First-principles data

r2SCAN+rVV10 gives a (101) slab of Y2Se2S in Immm (outermost layer YSe, subsurface S) a displacement of surface selenium atoms away from the middle of the slab of 0.21 Å and a displacement of surface yttrium atoms away from the middle of the slab of -0.21 Å.
r2SCAN+U gives La2CoFeO6 in Fm-3m a principal EFG component Vzz at the La site of 0.007 ×10²¹ V/m², a quadrupole asymmetry parameter for lanthanum of 0.00, a La quadrupolar coupling constant CQ (absolute value) of 0.035 MHz, a highest ν_NQR(La) of 0.008 MHz, a principal EFG component Vzz at the Co site of -0.072 ×10²¹ V/m² and a quadrupole asymmetry parameter for cobalt of 0.00.
r²SCAN gives Ga3IrRhNiTi3 in P-6 a G of 89.9 GPa, a tensile modulus of 231 GPa, a Poisson's coefficient ν of 0.29, a calculated density of 9.00 g/cm^3, a B of 180 GPa and a universal anisotropic index of 0.04.
LDA gives RuW4Ta2 in R-3m (remark: doubtful: it includes the strain energy of another functional's geometry) a heat of formation of -0.08 eV per atom.
r2SCAN+rVV10 predicts that NaBa3NbS6 in R-3c has an energy offset between the first and second valence bands of 0.00 eV.
r2SCAN+rVV10 gives SnZrSe2 in R-3m a ρ × λ (worst axis) of 23.4 ×10⁻¹⁶ Ω m².
r2SCAN+rVV10 gives Cd3BeTe4 in I-42m a 298 K rms displacement ⟨u_c²⟩^(1/2) of cadmium atoms of 0.141 Å, a r.m.s. amplitude of thermal vibration of Cd transverse to the c-axis at T = 298 K of 0.140 Å, a 298 K rms displacement ⟨u_c²⟩^(1/2) of beryllium atoms of 0.122 Å, a r.m.s. amplitude of thermal vibration of Be transverse to the c-axis at T = 298 K of 0.125 Å, a 298 K rms displacement ⟨u_c²⟩^(1/2) of tellurium atoms of 0.117 Å and a r.m.s. amplitude of thermal vibration of Te transverse to the c-axis at T = 298 K of 0.116 Å.
LDA predicts that CuPF6 in Fm-3m has a computed band gap of 0.71 eV.
WC gives Cd2BaTl2Se4 in C2/m (constrained to the Cs2BaCd2Se4 lattice) a computed lowest direct bandgap of 1.536 eV.
r²SCAN predicts that the (100) surface of TiCuGe2 in P4/nmm (ending in TiCuGe2 over TiCuGe2) has an isotropic surface stress f (tensile positive) of 1.5 N/m.
r2SCAN+rVV10 predicts that amorphous Si21.5Mg15.9B3.3O50.5N8.9 (remark: a learned potential made the glass) has a longitudinal sound speed cL of 6.80 km/s and a transverse sound speed cT of 3.82 km/s.
r²SCAN gives PtW in Pmmn a volume of 15.5 Å^3/atom.
MS2 predicts that GaAl3O4 in C2 (biaxially strained by +1% in the (001) plane) (remark: doubtful) has an electron effective mass m* of 0.92 m0.
r²SCAN predicts that a (0001) slab of SnAgLu in P-62m (outermost layer Ag3Sn2, subsurface Lu3Sn) has a work function Φ of 4.78 eV.
HSE predicts that Cd4Te3O in P-43m (remark: doubtful) has a computed band gap of 0.36 eV.
HSE predicts that 2H-MoTe2 in P63/mmc has a computed band gap of 1.19 eV. In experiments on it, the band gap is 0.96 eV (2H (alpha), 77 K, scanning tunneling spectroscopy).
r²SCAN predicts that Ni2Sc3B2N3 in I4/mmm has an absorptive part of the interband relative permittivity at 0.5 eV of 21, an absorptive part of the interband relative permittivity at 0.75 eV of 14, an absorptive part of the interband relative permittivity at 1 eV of 9.9, an absorptive part of the interband relative permittivity at 1.25 eV of 9.3, an absorptive part of the interband relative permittivity at 1.5 eV of 7.0 and an absorptive part of the interband relative permittivity at 2 eV of 4.9.
HSE predicts that TiScSrBaO6 in F-43m (remark: doubtful: the cell and its end members may not have kept one structure) has an alloy formation enthalpy from the Fm-3m parent compounds Ba2ScTiO6 and Sr2ScTiO6 of 11.73 meV per atom.
r2SCAN + spin-orbit coupling predicts that Co2Fe8Si in C2/m has a m_orb(Co) for M ∥ b of 0.072 Bohr magnetons.
HSE gives NpScYO6 in P-31c a computed band gap of 3.86 eV.
r²SCAN gives ZrPb3Na2S6 in C2/m a Zr quadrupolar coupling constant CQ (absolute value) of 21.4 MHz and a highest ν_NQR(Zr) of 6.41 MHz.
r2SCAN with hybrid band edges predicts that amorphous Hf0.6Si0.4O1.71N0.19 on 4H-SiC (remark: a learned potential made the glass; this method failed a lab check: barrier for electrons) has a conduction-band offset (Hf0.6Si0.4O1.71N0.19 minus 4H-SiC) of 1.444 eV.
r²SCAN predicts that Ga3RhTi4 in P4/mmm has a partial DOS of Ti 3d states at EF per eV and Ti atom of 1.23, a partial DOS of Rh 4d states at EF per eV and Rh atom of 0.57, a partial DOS of Ga 4s states at EF per eV and Ga atom of 0.029 and a partial DOS of Ga 4p states at EF per eV and Ga atom of 0.20.
r2SCAN+rVV10 with HSE06 band edges gives O_Te in CaBaTe4 in P4/nbm (in the growth regime where the defect forms most readily) (remark: further charges may be stable) a defect formation energy at the valence band maximum (q = -2) of 2.13 eV.